Calculated properties

Crystal & Symmetry & System & lab value & Method & Remark & Result \\
\hline
Mn$_{5}$As$_{4}$ & P6$_{3}$/mcm, No. 193 & - & - & r2SCAN & - & maximum on-site magnetic moment 3.89 μ_B; magnetization 0.30 T; Fermi-level spin polarization magnitude 75 %; magnetic energy difference ΔE = E$_{other}$ − E$_{FM}$ (lowest-energy other order) -79 meV per magnetic atom \\
TiGa$_{2}$Si & I4/mmm, No. 139 & - & - & linear response in r²SCAN & - & electron-phonon coupling constant λ 0.62 \\
AgSCN & P6$_{3}$mc, No. 186 & - & - & r2SCAN & - & optical permittivity ε$_{opt}$ 3.35; lowest zone-center optical phonon frequency 10 cm-1; maximum phonon frequency ω$_{max}$ at Γ (with NAC) 2219 cm-1 \\
NaSi$_{2}$N$_{3}$ & Cmc2$_{1}$, No. 36 & - & - & r²SCAN+rVV10, averaged at 300 K & - & mean hole effective mass m$_{h}$* 1.82 m_e \\
NaBiTi$_{2}$O$_{6}$ & R3, No. 146 & - & Na0.5Bi0.5TiO3 (alloy, R3c): optical gap 3.03 eV (ceramic, direct-gap Tauc extrapolation, UV-visible Tauc plot) & DD-r²SCANH with spin-orbit coupling & - & theoretical band gap E$_{g}$ 4.1 eV \\
δ-TiH$_{2}$ & Fm$\bar{3}$m, No. 225 & under 2 GPa & - & PBEsol & without LO-TO splitting & top zone-centre optical mode 1328 cm-1 \\
Ba incorporated in a 30-nanometer Ga$_{24}$In$_{12}$N$_{36}$ film & - & - & - & VASP (PBE+U) & - & trap energy measured from the top of the valence band 0.9872 eV; electron capture barrier height 0.228 eV; log10 of the Shockley–Read–Hall lifetime -7.19 s; internal quantum efficiency (IQE) at a current density of 1000 A/cm² 58.8 % \\
ordered Sc$_{0.5}$Ga$_{0.5}$N & R$\bar{3}$m, No. 166 & - & - & PBEsol & - & bulk modulus B$_{0}$ 219 GPa \\
CoMnSe$_{2}$ & R3m, No. 160 & - & - & HSE06 & - & theoretical direct gap E$_{g}$^dir 2.52 eV \\
ordered Mg$_{0.5}$Zn$_{0.5}$O & P3m1, No. 156 & under biaxial strain of +1% in the (0001) plane & Mg0.5Zn0.5O (alloy, P63mc): band gap 4.5 eV (film) & HSE06@PBE & - & theoretical minimum direct energy gap 3.445 eV \\
Mg$_{3}$InGaO$_{6}$ & R3m, No. 160 & - & - & mBJ & - & conduction-band effective mass 0.43 m_e \\
PoSeS & P3m1, No. 156 & gap: HSE06, wavelength: 589, thickness: 500 & - & r²SCAN+rVV10 with independent particles and HSE06's gap & - & independent-particle electronic dielectric constant 16.01 \\
Rb$_{2}$KAsF$_{6}$ & Fm$\bar{3}$m, No. 225 & - & - & AM05 & doubtful & conduction-band effective mass 1.30 m_e \\
K$_{4}$ZnAsP & R3m, No. 160 & - & - & PET-OMAD-S (machine-learned potential) & - & enthalpy of formation -0.4 eV per atom \\
CsMnF$_{4}$ & P4/mbm, No. 127 & - & - & PBE & - & enthalpy of formation -2.6 eV per atom \\
NaRh$_{2}$As$_{2}$ & I4/mmm, No. 139 & - & - & r²SCAN+rVV10 & - & net magnetic moment μ 0.0 μB/atom \\